First-principles data

Formula & Symmetry & Case & observed & Theory & Remark & Result \\
\hline
wurtzite CdO & - & electron carriers & - & HSE06 + SOC & - & highest power factor over relaxation time (300 K) 1.6 ×10¹⁰ W/(m K² s); highest power factor over relaxation time (600 K) 4.5 ×10¹⁰ W/(m K² s); highest power factor over relaxation time (900 K) 8.1 ×10¹⁰ W/(m K² s) \\
BaPtSb & #187 & neutral vacancy on the Sb sublattice, Sb-rich regime & - & r²SCAN+rVV10 & ends as Pt on Sb's site beside a vacancy of Pt & formation energy 2.71 eV \\
InTaO₄ & #12 & - & - & AK13 & - & mean electronic relative permittivity 3.751; long-wavelength refractive index (mean over directions) 1.937 \\
Y₂Hf₂O₇ pyrochlore & - & - & - & SCAN+rVV10 & - & formation energy -4.00 eV per atom \\
BaCo(PO₄)F & #19 & - & - & HSE06 & - & computed least direct gap 4.84 eV \\
Y₂NiPd & #11 & - & - & r²SCAN & - & quadrupole coupling size (Pd) 116 MHz; highest NQR line (Pd) 34.4 MHz \\
FeNiP4 & P2/m & - & - & r²SCAN & - & net magnetic moment 0.00 μB per atom \\
CuSbS₃ & #148 & temperature: 300 & - & HSE06+D3 & - & lattice thermal conductivity along c at 300 K by the Boltzmann equation in HSE06 2.40 W/(m K) \\
Y₄SnAsSe₂ & #10 & - & - & r²SCAN+rVV10 & - & formation energy -1.73 eV per atom \\
palmierite-type Ba₃Nb₂O₈ & - & under an applied pressure of 1.5 GPa & Ba3Nb2O8 (R-3m) at ambient pressure: volume = 17.29 Å³/atom (diffraction) & SevenNet-l3i5 (machine-learned potential) & - & volume 17.8 Å³ per atom \\
MgSb & #61 & - & - & r²SCAN+rVV10 & - & mean electron effective mass 0.34 electron masses \\
Pd₃S₈ & #148 & - & - & r²SCAN & - & superconducting gap 0.10 meV; London penetration depth 65 nm; coherence length 700 nm; Sommerfeld coefficient with phonon enhancement 14 mJ/(K² mol of formula units); states of both spins at Fermi level 0.37 per eV per atom; plasma energy 3.6 eV \\
Hg4BeSe5 & I-4 & interstitial Li & - & the study of a defect (r²SCAN+rVV10, against HSE06's band edges) & - & defect's formation energy in mid-gap, under the growth that favours it -0.01 eV; interstitial's formation energy in mid-gap, from its element -1.89 eV \\
C₁₆H₁₂MnN₂O₄(112) & #2 & outermost layer H (out of CH), subsurface O (out of OH₂), N, a half layer of C, H, 2 H (out of OH₂), C (out of CH) and C, from the bulk band edges & - & r²SCAN+rVV10 & - & surface ionization energy 4.97 eV \\
C₉H₈ClCoN₃O₃ & #9 & - & - & r²SCAN+rVV10 & - & electron density of states mass 9.7 m_e; effective density of conduction states at 300 K 7.6e+20 per cm³; distance to the next conduction band of its spin 0.00 eV; distance to the conduction bottom of the other spin 0.26 eV; hole mass 7.1 m_e; hole density of states mass 3.7 m_e \\
Pd₃Pt₂Zn₃ & #71 & - & - & r²SCAN & - & unscreened plasma energy of free electrons 5.52 eV; least unscreened plasma energy over polarisations 4.97 eV; plasmonic quality −ε1/ε2 at 633 nm 0.34; sunlight absorbed by an opaque piece 34 %; daylight through a 10 nm film 23 %; width of hyperbolic range 0.00 eV \\